Simulation summary

| crystal | symmetry | system | experiment | functional | remark | formation energy [eV per atom] |
|---|---|---|---|---|---|---|
| LaZnGa | No. 12 | - | - | rev-vdW-DF2 | doubtful: it includes the strain energy of another functional's geometry | -0.6 |
| CaCdSnF6 | No. 149 | - | - | r2SCAN meta-GGA | - | -2.9 |
| Ba4SrIn5Sn | P-6m2 | - | - | r2SCAN meta-GGA | - | -0.6 |
| Cs2La2ZnCdS6 | Amm2 | - | - | DFT (PBEsol) | - | -1.5 |
| NiSe2 | No. 194 | - | NiSe2 (Pa-3): formation enthalpy = -108.9 kJ/mol (298 K, quoted from Gmelin's Handbook of Inorganic Chemistry) | rVV10 | - | -0.1 |
| Ta6CoRh5 | Immm | - | - | r2SCAN meta-GGA | - | -0.4 |
| Mg4NiRh | I422 | - | - | r2SCAN meta-GGA | - | -0.3 |
| Nb4TiN5 | Amm2 | - | - | SCAN+rVV10 | doubtful: it includes the strain energy of another functional's geometry | -1.5 |
| Nb2MoIrO8 | No. 44 | - | - | MS1 | - | -2.0 |
| Ca3HfRh8 | No. 156 | - | - | MS-B86bl | doubtful: it includes the strain energy of another functional's geometry | -0.4 |
| Sc2Ir3Pb2 | No. 160 | - | - | DFT (PBEsol) | - | -0.4 |
| TaFeGa | No. 189 | - | - | r2SCAN meta-GGA | - | -0.1 |
| Cs3AsCl6 | No. 14 | - | - | r2SCAN+rVV10 | - | -1.8 |
| CrC2 | P6/mmm | - | - | SCAN | not the ground state | 0.8 |
| Au2GaSi2 | No. 11 | ISPIN = 1 | - | r2SCAN meta-GGA | - | -0.1 |
| Ti8C3N4 | No. 166 | - | - | r2SCAN meta-GGA | - | -1.5 |
| NiSe | P-3m1 | - | NiSe (phase not stated): formation enthalpy = -14.7 kcal/mol, or -0.319 eV/atom (precipitated) | r2SCAN meta-GGA | doubtful: it includes the strain energy of another functional's geometry | -0.3 |
| Ge4SnC3 | No. 156 | - | - | HSE06 hybrid DFT | - | 0.7 |
| Al4N3As | R-3m | - | - | HSE06 hybrid DFT | - | -0.7 |
| GaAl3PSb3 | Pm | - | - | DFT (PBEsol) | - | -0.2 |
| CaInMoF6 | No. 163 | - | - | r2SCAN+U | - | -3.0 |
| Ba3Ta2CrO9 | No. 164 | - | - | r2SCAN meta-GGA | - | -3.1 |
| TlSrCrCl6 | No. 163 | - | - | r2SCAN+U+rVV10 | - | -1.8 |
| SnSi5 | No. 44 | - | - | DFT (PBEsol) | - | 0.1 |